* NaAm3I8 in R-3m, rhombohedral: r2SCAN+rVV10 energy above hull (E_hull) 0.0 meV/atom, cohesive energy per atom 3.27 eV/atom, electronic DOS g(EF) 0.79 per eV per atom, bare Sommerfeld coefficient 22.2 mJ/(mol K²), mass per unit volume 5.86 g/cm^3, formation energy per atom including spin-orbit coupling -1.517 eV/atom
* Sr4Ag3In in Pmm2, orthorhombic: r2SCAN energy above hull (E_hull) 27 meV/atom, cohesive energy per atom 2.60 eV/atom, electronic DOS g(EF) 0.69 per eV per atom, bare Sommerfeld coefficient 13.04 mJ/(mol K²), mass per unit volume 5.00 g/cm^3
* Mg3ZnO4 in Pm-3m: r2SCAN phonon entropy at 50 K 2.4 J/(mol K), phonon entropy at 100 K 17.6 J/(mol K), phonon entropy at 200 K 72.0 J/(mol K), phonon entropy at 298 K 126.4 J/(mol K), phonon entropy at 600 K 247.2 J/(mol K), phonon entropy at 1000 K 344.8 J/(mol K)
* Y3Ru3Zn8 in Immm: r2SCAN energy above hull (E_hull) 23 meV/atom, cohesive energy per atom 3.41 eV/atom, electronic DOS g(EF) 0.47 per eV per atom, bare Sommerfeld coefficient 15.7 mJ/(mol K²), mass per unit volume 7.55 g/cm^3
* MnTeF2 in R-3m, rhombohedral: r2SCAN+U+rVV10 energy above hull (E_hull) 252 meV/atom, electronic DOS g(EF) 0.30 per eV per atom, bare Sommerfeld coefficient 2.84 mJ/(mol K²), mass per unit volume 4.46 g/cm^3, formation energy per atom including spin-orbit coupling -1.963 eV/atom
* Cu2RhSe4 in P2/m, monoclinic, (001)-oriented surface, 17.1 Å film: PBEsol+DMFT coefficient of the T-linear term in the electronic heat capacity 7.168 mJ/(mol K²)
* Zr5Fe4Co in P4/mmm, tetragonal: PBEsol+DMFT coefficient of the T-linear term in the electronic heat capacity 35.21 mJ/(mol K²)
* FeOTe in Cmmm, orthorhombic: r2SCAN energy above hull (E_hull) 214 meV/atom, cohesive energy per atom 4.02 eV/atom, electronic DOS g(EF) 0.51 per eV per atom, bare Sommerfeld coefficient 3.57 mJ/(mol K²), mass per unit volume 6.49 g/cm^3, formation energy per atom including spin-orbit coupling -0.760 eV/atom
* Ru2Ag3Cu3 in C2/m, monoclinic: PBEsol+DMFT coefficient of the T-linear term in the electronic heat capacity 21.656 mJ/(mol K²)
* WMoFeB2 in Imm2: r2SCAN energy above hull (E_hull) 26 meV/atom, cohesive energy per atom 6.52 eV/atom, electronic DOS g(EF) 0.39 per eV per atom, bare Sommerfeld coefficient 4.60 mJ/(mol K²), mass per unit volume 11.47 g/cm^3, formation energy per atom including spin-orbit coupling -0.380 eV/atom
* La2YAlO6 in R-3: PET-OMAD-S (machine-learned potential) lowest ω_opt(Γ) (< 0 if imaginary) 88.86 cm^-1, average linear CTE at 300 K 6.014 ×10⁻⁶ K⁻¹, macroscopic Grüneisen parameter at 300 K 0.982, isobaric heat capacity at 300 K 205.8 J/(mol K), entropy at 298.15 K 230.2 J/(mol K)
* Sc4MgGa3 in R-3m: r2SCAN energy above hull (E_hull) 48 meV/atom, cohesive energy per atom 3.83 eV/atom, electronic DOS g(EF) 0.51 per eV per atom, bare Sommerfeld coefficient 9.68 mJ/(mol K²), mass per unit volume 4.41 g/cm^3
* Nb3C2 in P4/mbm: PBEsol+DMFT coefficient of the T-linear term in the electronic heat capacity 5.755 mJ/(mol K²)
* ordered Sc0.2In0.8N in P3m1, trigonal: PET-MAD, harmonic, at constant volume, on a structure that the potential relaxed and DFT didn't MLIP harmonic CV(298 K) 38.6 J/(mol K)
* FeSi-type PdGa: PET-OMAD-S (machine-learned potential) lowest ω_opt(Γ) (< 0 if imaginary) 93.82 cm^-1, average linear CTE at 300 K 14.31 ×10⁻⁶ K⁻¹, macroscopic Grüneisen parameter at 300 K 2.236, isobaric heat capacity at 300 K 49.18 J/(mol K), entropy at 298.15 K 73.06 J/(mol K)
* NiGe4 in I4/mmm: r2SCAN energy above hull (E_hull) 194 meV/atom, cohesive energy per atom 3.95 eV/atom, electronic DOS g(EF) 0.39 per eV per atom, bare Sommerfeld coefficient 4.55 mJ/(mol K²), mass per unit volume 6.78 g/cm^3
* YIn2SnSe4 in P2/m, monoclinic: r2SCAN+rVV10 energy above hull (E_hull) 126 meV/atom, cohesive energy per atom 3.94 eV/atom, electronic DOS g(EF) 0.30 per eV per atom, bare Sommerfeld coefficient 5.68 mJ/(mol K²), mass per unit volume 5.82 g/cm^3, formation energy per atom including spin-orbit coupling -0.950 eV/atom
* NbTe3 in Cmcm, sheet, 1 layer: PBEsol+DMFT coefficient of the T-linear term in the electronic heat capacity 5.488 mJ/(mol K²)
* NaHg5 in Cmmm, orthorhombic: r2SCAN energy above hull (E_hull) 0.0 meV/atom, cohesive energy per atom 0.72 eV/atom, electronic DOS g(EF) 0.34 per eV per atom, bare Sommerfeld coefficient 4.80 mJ/(mol K²), mass per unit volume 11.33 g/cm^3, formation energy per atom including spin-orbit coupling -0.153 eV/atom
* Sr5Sn3 in I4/mcm: r2SCAN Cv (T = 50 K) 117.6 J/(mol K), Cv (T = 100 K) 172.0 J/(mol K), Cv (T = 200 K) 192.0 J/(mol K), Cv (T = 298 K) 196.0 J/(mol K), Cv (T = 600 K) 198.4 J/(mol K), Cv (T = 1000 K) 199.2 J/(mol K)
* a-Ga0.38Sn0.33In0.29O1.67: r2SCAN+rVV10 (remark: a learned potential made the glass) vibrational entropy (300 K) 2.43 k_B per atom, E_ZPE 67.4 meV/atom
* SrAg6In6 in Immm, orthorhombic: r2SCAN energy above hull (E_hull) 0.0 meV/atom, cohesive energy per atom 2.78 eV/atom, electronic DOS g(EF) 0.32 per eV per atom, bare Sommerfeld coefficient 9.9 mJ/(mol K²), mass per unit volume 8.47 g/cm^3
* YNi4B in P6/mmm: r2SCAN energy above hull (E_hull) 0.0 meV/atom, cohesive energy per atom 5.28 eV/atom, electronic DOS g(EF) 0.38 per eV per atom, bare Sommerfeld coefficient 5.28 mJ/(mol K²), mass per unit volume 7.62 g/cm^3 [lab value: Sommerfeld coefficient 14.1 mJ/(mol K²) (at a low temperature, from the heat capacity)]
* La2Pd6P3 in P-62m: r2SCAN energy above hull (E_hull) 25 meV/atom, cohesive energy per atom 4.88 eV/atom, electronic DOS g(EF) 0.37 per eV per atom, bare Sommerfeld coefficient 9.6 mJ/(mol K²), mass per unit volume 8.39 g/cm^3